[LDA] trigonal Nb2Ta4Mo3 in P-3m1, no. 164 (remark: doubtful: it includes the strain energy of another functional's geometry): formation enthalpy = -0.1 eV per atom
[r2SCAN+rVV10 with HSE06 band edges] monoclinic Ba2GeTe2Se2 in P21/m, no. 11, selenium-site nitrogen (remark: further charges may be stable): number of unpaired spins in charge state 0 = 1, number of unpaired spins in charge state -1 = 0.00
[HSE] monoclinic BiGa2AlO6 in C2/c, no. 15: theoretical E_g (direct) = 4.23 eV, theoretical energy gap including spin-orbit interaction = 3.87 eV, theoretical minimum direct band gap with spin-orbit coupling = 3.87 eV
[r2SCAN+rVV10] trigonal CsNa5As2 in P3m1, no. 156: density ρ = 2.76 g/cc, E_hull (compound itself excluded from the hull) = 36 meV/atom, crystal binding energy relative to isolated atoms = 2.07 eV per atom
[r2SCAN+rVV10] triclinic C7H6FNS in P-1, no. 2: closest H–N contact distance = 1.01 Å, closest C–H contact distance = 1.08 Å, closest C–N contact distance = 1.32 Å, closest C–F contact distance = 1.35 Å, C–C nearest-neighbor distance = 1.38 Å, closest C–S contact distance = 1.68 Å
[r2SCAN + spin-orbit coupling] TaRhSn in F-43m (remark: The undoped crystal's own electrons and holes change the coefficient by 10 μV/K or more up to 10¹⁸ per cm³ at 900 K, and the second set's often at heavier doping and lower temperature too. Those values hang on the gap, and on giving electrons and holes the same relaxation time. HSE06 gives these bands a gap of 1.45 eV): undoped thermopower S at 600 K with relaxation time inversely proportional to the DOS = -930 μV/K, undoped thermopower S at 900 K with relaxation time inversely proportional to the DOS = -625 μV/K
[r²SCAN] Ag3Au4Ge in I4/mmm: silver 4d occupation number per atom = 9.9, occupied Ag 4d band center relative to the Fermi level = -4.72 eV, gold 5d occupation number per atom = 9.7, occupied Au 5d band center relative to the Fermi level = -4.48 eV, germanium 4s occupation number per atom = 1.8, occupied Ge 4s band center relative to the Fermi level = -8.20 eV
[r²SCAN] monoclinic Ag2Au5Al2 in C2/m, no. 12: volume per atom = 17 Å3/atom
[r²SCAN] Y4InSi3 in Pmm2: imaginary part of the interband dielectric function at 3 eV = 13, imaginary part of the interband dielectric function at 5 eV = 9.0
[r²SCAN] tetragonal SrRuRhB2 in I-4m2, no. 119: intraband plasma frequency = 3.86 eV, r.m.s. Fermi speed = 5.29 ×10⁵ m/s, ρλ = 17.8 ×10⁻¹⁶ Ω m², lowest free-carrier plasma energy = 2.08 eV, highest plasma frequency ω_p in any direction = 4.49 eV, product of resistivity and electron mean free path along the most favourable axis = 13.1 ×10⁻¹⁶ Ω m²
[r2SCAN+rVV10] orthorhombic ScAsS3 in Pnma, no. 62: modulus of the arsenic nuclear quadrupole coupling e²Qq/h = 103 MHz, highest zero-field quadrupole resonance frequency of the As nuclei = 51.6 MHz
[r²SCAN] BaPdWO6 in P312 (remark: signs depend on the cell's orientation): ionic contribution to the Pockels coefficient r22 = 1.92 pm/V, ionic contribution to the Pockels coefficient r41 = -0.78 pm/V
[optB86b-vdW] Ta4CoSi in I422, neutral Ta-on-Si antisite, 24-atom cell: D(E) averaged from about 0.4 eV below to about 0.4 eV above E_F = 0.861 states/eV per atom
[r2SCAN+rVV10 shifted to the HSE06 gap] Rb2Ho2HfS6 in C2/m: long-wavelength refractive index = 2.21, ε_∞ = 4.87, index of refraction at 589 nm = 2.33, long-wavelength birefringence = 0.148, 589 nm birefringence = 0.196, V-number = 13
[r²SCAN] La3Rh8In in R3m: colour parameter L* = 82, CIELAB a* = 1, yellowness (b*) = 7, C* = 7
[r²SCAN] cubic vanadium in Pm-3n, no. 223: bulk modulus B = 191 GPa [experiment: V (Im-3m): bulk modulus = 151 GPa (polycrystal, 295 K, ultrasonic interferometry)]
[r2SCAN+rVV10 with HSE06 band edges] MoSSe on GaGeTe (remark: this method failed a lab check: barrier for holes): VBO (GaGeTe relative to MoSSe) = 0.233 eV
[r2SCAN + spin-orbit coupling] Cu2Cr3HfSe8 in R-3m: orbital contribution to the Cu magnetic moment with spins oriented along the c axis = 0.006 μ_B, orbital contribution to the Hf magnetic moment with spins oriented along the c axis = -0.004 μ_B, m_L(Cu) with spins along the a direction = 0.005 μ_B, m_L(Hf) with spins along the a direction = -0.001 μ_B
[r²SCAN] tetragonal TiVSn in I4/mmm, no. 139: magnetic moment = 0.0 μB/atom
[r²SCAN] monoclinic InIrO4 in P2/c, no. 13, at 600 K: third-order force as a percentage of the second-order force for classical thermal displacements = 22, % of heat-carrying phonon scattering from 4ph processes = 8, Wigner coherence term as a percentage of total κ_L = 6
[HSE] NbRu2Al in Fm-3m, +1.5% biaxial strain in the (001) plane: lowest ω_opt(Γ) (< 0 if imaginary) = 198.1 cm^-1
[r2SCAN + spin-orbit coupling] monoclinic Bi2P4O13 in C2/c, no. 15, electrons in the conduction band: thermopower at 600 K for a doping level of 1e+18 cm⁻³ = -719 μV/K, thermopower at 600 K for a doping level of 1e+19 cm⁻³ = -521 μV/K, thermopower at 600 K for a doping level of 1e+20 cm⁻³ = -322 μV/K, thermopower at 600 K for a doping level of 1e+21 cm⁻³ = -125 μV/K
[GGA-PBEsol] hexagonal ScSH (11-20) surface in P-6m2, no. 187, 8.7 Å film: E_vac − E_CBM = 3.6 eV
[HSE] Ni2MnF6 in P-31m: largest magnitude of the magnetisation integrated over one Mn-centred atomic sphere = 4.30 μ_B, largest magnitude of the magnetisation integrated over one Ni-centred atomic sphere = 1.75 μ_B
[r²SCAN] monoclinic lutetium nickelate (111) surface in P21/c, no. 14, 3 O termination above O: specific surface energy = 1.6 J/m^2
[r²SCAN] orthorhombic Y7Ni2TeSe in Imm2, no. 44: volume per atom = 26 Å3/atom
[r2SCAN+rVV10] rhombohedral Cs3K3HgCl8 in R-3m, no. 166: hull distance = 50 meV/atom, crystal binding energy relative to isolated atoms = 3.08 eV per atom, density ρ = 3.06 g/cc, energy of formation including the spin-orbit interaction = -1.989 eV per atom
[HSE] orthorhombic Cu5Ga in Cmmm, no. 65, +2% biaxial strain in the (001) plane: volume per atom = 12 Å3/atom
[r²SCAN] hexagonal TiCrAs in P-62m, no. 189: bulk modulus B = 118 GPa
[r²SCAN] monoclinic SbO2F in C2/c, no. 15: density-of-states mass of conduction electrons = 0.53 m_0, effective density of states for electrons at T = 300 K = 9.7e+18 per cm³, E_CB2 − E_CB1 = 4.15 eV, hole mass = 7.7 m_0, density-of-states mass m_d* for holes = 15 m_0, valence band effective density of states N_v at 300 K = 1.5e+21 per cm³
[r2SCAN with HSE06 band edges] Sr3WO6 in P21/c, O vacancy, site 4e at 0.39 0.05 0.28 (remark: further charges may be stable; From another starting structure this defect rearranged the whole cell, so a lower form exists, its energies are upper limits, and its levels may be wrong): zero-phonon line (ZPL) for hole capture at q = +1 = 3.50 eV, mean phonon energy ħω for hole capture at q = +1 = 49 meV, E_em (radiative h⁺ capture, initial charge +1) = 2.16 eV
[r²SCAN] orthorhombic Cu2RhS4 in Imma, no. 74: theoretical electronic band gap = 0.0 eV